r2SCAN run on Zr₂Zn₁₆Ga (space group No. 160) finished: mean Bader charge (Zr) = 1.44 e, mean Bader charge (Zn) = -0.16 e, mean Bader charge (Ga) = -0.29 e
r2SCAN shifted to the HSE06 gap run on CrN (space group P63/mmc) finished: refractive index at long wavelengths = 3.59, electronic permittivity = 12.9, refractive index at 589 nm = 4.22, birefringence at long wavelengths = 0.646, birefringence at 589 nm = 1.124, onset of direct absorption at 1 per μm = 2.52 eV [experiment: CrN (Fm-3m): refractive index = 1.292 (film, at 193 nm), electronic permittivity = 15 (film, 300 K, far-infrared ellipsometry)]
r2SCAN run on La₂Cu₇Ga₃ (space group No. 10) finished: field gradient Vzz (La) = 4.48 ×10²¹ V/m², field gradient's asymmetry (La) = 0.22, quadrupole coupling size (La) = 22.3 MHz, highest NQR line (La) = 4.76 MHz
r2SCAN+rVV10 run on C₁₁H₁₅NO (space group No. 2) finished: energy above hull = 106 meV/atom, cohesive energy = 4.73 eV/atom, density = 1.24 g/cm³